Calculated properties

tetragonal Al2S2Te (No. 109) by LDA → volume 24.0 Å³ per atom
hexagonal Ba3ZrRu2O9 (No. 194), barium 3d core state, reference: barium, in space group 229 by r²SCAN → binding energy from the Fermi level 779.34 eV, binding energy shift -1.16 eV, initial state part of the shift -2.55 eV, screening part of the shift 1.39 eV
monoclinic Pd8SbAs2 (No. 12) by r²SCAN → mean Bader charge (Pd) -0.12 e, mean Bader charge (Sb) 0.60 e, mean Bader charge (As) 0.16 e
monoclinic Rb2HoYSe4 (No. 10) by r2SCAN+rVV10 → mean Bader charge (Rb) 0.79 e, mean Bader charge (Ho) 1.91 e, mean Bader charge (Y) 1.98 e, mean Bader charge (Se) -1.37 e
orthorhombic Y2MoTe3O12 (No. 62) by r2SCAN+rVV10 shifted to the HSE06 gap → onset of direct absorption at 1 per μm 4.37 eV, calculated onset above band gap 0.28 eV, onset of direct absorption at 10 per μm 4.64 eV, direct absorption at 589 nm 0.00 per μm, efficiency of an ideal solar cell 0.5 μm thick by direct absorption 0.0 %
HfZrO4 (Pc), La on Hf's site next to La on Hf's site, an ordered alloy by PBE0 (remark: La_Hf–La_Hf(-2) can rearrange into a lower defect; La_Hf–La_Hf can rearrange into a lower defect) → binding energy (positive if they attract) (La_Hf(-1) + La_Hf(-1) → La_Hf–La_Hf(-2)) -0.26 eV
Co6GeB2 (Immm) by r²SCAN → mean Bader charge (Co) 0.12 e, mean Bader charge (Ge) 0.04 e, mean Bader charge (B) -0.39 e
bilayer Hg3AsSe4I by r2SCAN+rVV10 (remark: this method failed a lab check: normal stiffness) → normal stiffness 43.9 GPa/nm
cubic ZnCoFe4O8 (No. 216) by r2SCAN+U → magnetic moment 1.21 μB per atom; vs experimental value: Co0.5Zn0.5Fe2O4 (alloy, Fd-3m): saturation moment per atom = 0.8286 μB (nanostructure, 4 K, VSM to 10 T)
tetragonal AgCuCdSiS4 (No. 82), neutral Cu vacancy, Cu-rich by r²SCAN → formation energy 0.66 eV
tetragonal Y2VO4(PO4) (No. 119), (100) slab, O-terminated, with O and Y2VO4P beneath by r²SCAN → surface energy 0.67 J/m²
CaRhAg (Imma) by r²SCAN → field gradient Vzz (Ag) -13.7 ×10²¹ V/m², field gradient's asymmetry (Ag) 0.14
triclinic CrNbF6 (No. 2), at 300 K by r2SCAN+U → cubic forces at classical thermal displacements percent of harmonic 22, four phonon percent of heat carrying phonons scattering 25, tunnelling percent of conductivity 15
phenakite-type beryllium phosphorus nitride by r²SCAN → bulk modulus 238 GPa
trigonal titanium dibromide (No. 164) by r²SCAN → spin moment of Ti 1.53 μB
rhombohedral NbB6 (No. 166) by r2SCAN, harmonic → lowest optical phonon at Γ (negative if imaginary) by r2SCAN 191 cm⁻¹, highest phonon at Γ without the LO shift by r2SCAN 975 cm⁻¹, lowest phonon among the waves that double the cell (negative if imaginary) by r2SCAN 126 cm⁻¹, most imaginary phonon (negative, or 0 if there is none) by r2SCAN 0 cm⁻¹, top of the phonon spectrum by r2SCAN 975 cm⁻¹, mean phonon frequency by r2SCAN 585 cm⁻¹
monoclinic CaLaRhGe2 (No. 12) by r²SCAN → states at the Fermi level per eV per atom of its element (Ca 3d) 0.26, states at the Fermi level per eV per atom of its element (La 5d) 0.50, states at the Fermi level per eV per atom of its element (La 4f) 0.089, states at the Fermi level per eV per atom of its element (Rh 4d) 0.55, states at the Fermi level per eV per atom of its element (Ge 4s) 0.023, states at the Fermi level per eV per atom of its element (Ge 4p) 0.53
orthorhombic LaMn2PN (No. 63) by r²SCAN → log moment slope with log volume 0.82, hydrostatic bulk modulus 107 GPa
orthorhombic BaSrZnTe3 (No. 62) by HSE → calculated least direct gap 2.05 eV, calculated band gap with spin-orbit coupling 1.78 eV, calculated least direct gap with spin-orbit coupling 1.78 eV
orthorhombic Rb2AuCl (No. 63), +2.4% uniaxial strain along [010] by GGA-PBEsol → lowest optical phonon at the zone centre (negative if imaginary) 23.65 cm⁻¹
monoclinic Ba3Cu2Ag4 (No. 12) by r²SCAN → reflectance (450 nm) 49 %, reflectance (550 nm) 55 %, reflectance (633 nm) 57 %, reflectance (650 nm) 58 %
Cr3Si-type Nb3Rh by RPA@r2SCAN (remark: doubtful: it includes the strain energy of another functional's geometry) → formation energy -0.29 eV per atom
Cu2SiTe2Se (Cmc21) by HSE06 + spin-orbit coupling → undoped Seebeck coefficient (600 K) -219 μV/K, undoped Seebeck coefficient (900 K) -129 μV/K
monoclinic antimony pentoxide (No. 15), at 300 K by r²SCAN → frequency below which heat is carried (50%) 75 cm-1, frequency below which heat is carried (90%) 170 cm-1